DFT results

Crystal; Space group; System; measured; Method; Result
VNiAs; #189; -; -; PBEsol; "frequency of the lowest Γ-point optical mode (negative values denote imaginary frequencies) 127.8 cm⁻¹; ρ_ph(300 K) in the ab plane 105.4 uOhm cm; c-axis resistivity due to electron-phonon scattering at room temperature 45.99 uOhm cm; total EPC strength λ 0.407; electron mean free path at room temperature 2.223 nm"
La2MoO6; #142; point defect v_La; -; HSE06; "ε(+3/+2) − E_v 0.63 eV; E_c − ε(+3/+2) 3.37 eV; ε(+2/+1) − E_v 1.20 eV; E_c − ε(+2/+1) 2.80 eV; ε(+1/0) − E_v 1.54 eV; E_c − ε(+1/0) 2.46 eV"
Y2Zn5In; #63; -; -; r2SCAN; "optical dielectric constant (real part, 633 nm) -6.0; ε_2 at 633 nm 16"
Gd3InO6; R-3; -; -; HSE06; computed energy band gap 5.0 eV
Fe4Pd5B; #1; -; -; r2SCAN; "volumetric mass density 9.59 g/cm³; energy relative to competing phases 145 meV per atom; cohesive energy 4.57 eV per atom; Fermi-level density of states 0.58 per eV per atom"
Li2CdCl2Br2; #65; -; -; r2SCAN; "frequency of the lowest Γ-point optical mode (negative values denote imaginary frequencies) 58.30 cm⁻¹; average ε_∞ 3.253; n_avg (long-wavelength limit, mean over directions) 1.804"
Ba3Hf2O7; #139; (1 0 0)-oriented surface, terminated by Ba3Hf2O7 over Ba3Hf2O7; -; r2SCAN; surface formation energy 1.1 J m⁻²
Zn2PBr; #122; uniaxial strain ε = -1% along [001]; -; HSE06; computed minimum direct band gap 2.898 eV
SrCoPdGe2; I-4m2; -; -; r2SCAN; magnetic moment 0.0 Bohr magnetons per atom
CuAu-ordered GaAlAs2; P-4m2; As on Al's site; -; r2SCAN with HSE06 band edges; emission FWHM at room temperature for hole capture in charge state 0 0.20 eV
MgGeN2; #166; under biaxial strain of -1% in the (10-10) plane; MgGeN2 (Pna21): band gap = 4.28 eV (film, optical transmittance); HSE06; computed minimum direct band gap 4.376 eV
Ti2GaC MAX phase; -; C 1s photoelectron line, reference: graphite, in space group 194; -; r2SCAN; "binding energy below the Fermi energy 281.63 eV; ΔBE -2.77 eV; initial-state BE shift -1.61 eV; core-hole screening contribution to the binding energy shift -1.16 eV"
M'-LuTaO4; P2/c; -; -; r2SCAN + SOC; "valence-band spin splitting 0.00 meV; spin-splitting parameter α of the valence band 0.00 eV Å; conduction-band spin splitting Δ_c 0.00 meV; spin-splitting coefficient α_CB 0.00 eV Å"
RaMgBiH; #156; -; -; r2SCAN+rVV10; "V_zz(Ra) 10.6 ×10²¹ V/m²; asymmetry parameter η of the Ra EFG tensor 0.00; V_zz(Mg) -0.27 ×10²¹ V/m²; asymmetry parameter η of the Mg EFG tensor 0.00; magnitude of C_Q(Mg) 1.32 MHz; highest pure quadrupole resonance frequency of magnesium 0.396 MHz"
Ni3CoSe2S2; #35; -; -; r2SCAN; magnetic moment 0.2 Bohr magnetons per atom
NbV5Sb2; #115; -; -; r2SCAN; "unscreened intraband plasma energy 1.90 eV; energy of the lowest plasmon mode 20.21 eV; −ε′/ε″ (633 nm) 0.06; solar absorptance α_s (opaque) 38 %; visible transmittance T_vis at a film thickness of 10 nm 15 %; hyperbolic spectral bandwidth Δ(ħω) 0.00 eV"